orthorhombic BaCoN (barium cobalt nitride) (space group No. 62) by r2SCAN meta-GGA → average volume per atom 20.7 A^3/atom
monoclinic intermetallic Mg3In4Bi5 (space group No. 12) by r2SCAN+rVV10 → average volume per atom 28.6 A^3/atom
orthorhombic BaMgTe2 (barium magnesium telluride) (space group No. 62) by r2SCAN+rVV10 → average volume per atom 34.8 A^3/atom
orthorhombic Rb2MnFeSe4 (rubidium manganese iron selenide) (space group No. 70) by r2SCAN+rVV10 → average volume per atom 29.3 A^3/atom
orthorhombic Co4HfNbSi4 (cobalt hafnium niobium silicide) (space group No. 65), uniaxial [100] strain of +0.8% by DFT (PBEsol) → average volume per atom 12.8 A^3/atom
TaVNi14 (space group P4/mmm) by r2SCAN meta-GGA → average volume per atom 11.0 A^3/atom
orthorhombic intermetallic AgCuAu2Sn2 (space group No. 71), uniaxial [100] strain of -2% by PET-OMat-S (machine-learned potential) → average volume per atom 19.7 A^3/atom
monoclinic Cs3HoEr2Te6 (cesium holmium erbium telluride) (space group No. 12) by r2SCAN+rVV10 → average volume per atom 38.2 A^3/atom
Mg2Zn4Se5Te (space group P3) by r2SCAN meta-GGA → average volume per atom 24.9 A^3/atom
orthorhombic MoFe14Si (molybdenum iron silicide) (space group No. 65) by r2SCAN meta-GGA → average volume per atom 11.9 A^3/atom
spinel HgIn2S4 by r2SCAN+rVV10 → average volume per atom 23.1 A^3/atom [experiment: volume 22.57 Å³/atom (diffraction)]
tetragonal Ca2Pt2Pd2P3 (calcium platinum palladium phosphide) (space group No. 119) by PET-MAD-S 1.6 (machine-learned potential) → average volume per atom 17.9 A^3/atom
trigonal InPbSb (indium lead antimonide) (space group No. 156) by AM05 → average volume per atom 30.4 A^3/atom
monoclinic SSe2Zr (space group No. 11) by r2SCAN+rVV10 → average volume per atom 22.8 A^3/atom
rhombohedral NdPaC2 (neodymium protactinium carbide) (space group No. 166) by HSE06 hybrid DFT → average volume per atom 17.5 A^3/atom
La2NiIrGa (space group P4/nmm) by r2SCAN meta-GGA → average volume per atom 23.6 A^3/atom